r2SCAN gives Nd2Tl (P63/mmc) (remark: 4f moments left out) a fractional change in magnetic moment per fractional change in volume of 0.22 and a K of 49.4 GPa.

r2SCAN gives V3Se4 (#176) a fractional change in magnetic moment per fractional change in volume of 0.56 and a K of 47.1 GPa.

r2SCAN gives La6HfO12 (#148) a fractional change in magnetic moment per fractional change in volume of 0.23 and a K of 133 GPa.

r2SCAN predicts that MgCoRh2C (#123) has a fractional change in magnetic moment per fractional change in volume of 2.19 and a K of 194 GPa.

r2SCAN gives TaVCo (#38) a fractional change in magnetic moment per fractional change in volume of 3.46 and a K of 207 GPa.

r2SCAN predicts that Sc4Co3Pt (#166) has a fractional change in magnetic moment per fractional change in volume of 1.67 and a K of 113 GPa.

r2SCAN predicts that CrTi3Se6 (#148) has a fractional change in magnetic moment per fractional change in volume of 0.72 and a K of 51.8 GPa.

r2SCAN gives Ba2Mg3Ag2 (#12) a fractional change in magnetic moment per fractional change in volume of 0.78 and a K of 27.9 GPa.

r2SCAN predicts that CoRh2Pt (P4/mmm) has a fractional change in magnetic moment per fractional change in volume of 0.62 and a K of 247 GPa.

r2SCAN+U predicts that Mn2AsO6 (P321) has a fractional change in magnetic moment per fractional change in volume of 0.41 and a K of 195 GPa.

r2SCAN predicts that CePt3B (#99) has a fractional change in magnetic moment per fractional change in volume of 0.97 and a K of 177 GPa. Experimentally, it has a bulk modulus of 155 GPa (synchrotron powder XRD in a diamond anvil cell with He).

r2SCAN gives Ti5NiRh4 (P4/mmm) a fractional change in magnetic moment per fractional change in volume of 2.24 and a K of 194 GPa.